r2SCAN+rVV10 predicts that BaUWO7 (space group No. 63) has a theoretical band gap of 2.2 eV.
mBJ predicts that RbYS2 (space group No. 166) ((0001) in-plane biaxial strain of +1.6%) has a theoretical band gap of 3.5 eV. Experimentally, RbYS2 (R-3m) has a band gap of 4.04 eV (doped, band edge in photoluminescence excitation).
PBEsol+D3 gives defect chalcopyrite CdIn2Se4 (space group I-4) a theoretical band gap of 0.9 eV. Experiment gives it a band gap of 1.3 eV (β, indirect, absorption edge).
HSE06@PBE gives B1 NaCl (-1.6% axial strain in the [110] direction) a theoretical band gap of 6.5 eV. Measurements on unstrained NaCl (Fm-3m) find a band gap of 9.0 eV (approximate, optical absorption).
DFT-PBE gives Sr2MnReO6 (space group No. 139) a theoretical band gap of 0.0 eV.
PBE0 predicts that CaSrTi2O6 (space group No. 38) has a theoretical band gap of 4.3 eV.
DFT-r2SCAN predicts that TiSiC2 (space group No. 160) has a theoretical band gap of 0.2 eV.
DFT-r2SCAN gives fluorite-type ScH2 a theoretical band gap of 0.0 eV.
DFT-HSE06 gives Sr4GeAs4 (space group P-43n) a theoretical band gap of 1.4 eV.
PW91 gives ZrPtGe (space group No. 216) (-3% axial strain in the [110] direction) a theoretical band gap of 1.0 eV.
DFT-HSE06 gives SnCl2F2 (space group No. 13) a theoretical band gap of 3.9 eV.
PBE+D3(BJ) gives Hf2TiSe6 (space group No. 164) ((11-20) in-plane biaxial strain of +0.8%) a theoretical band gap of 0.0 eV.
DFT-PBE gives NiMn2WO6 (space group No. 146) a theoretical band gap of 0.8 eV.
HSE06@PBE gives AlB3N3P (space group No. 156) a theoretical band gap of 1.6 eV.
DFT-PBE gives HfZr2NbN4 (space group No. 119) a theoretical band gap of 0.0 eV.
DFT-PBE gives Eu2OBr2 (space group No. 72) a theoretical band gap of 0.0 eV.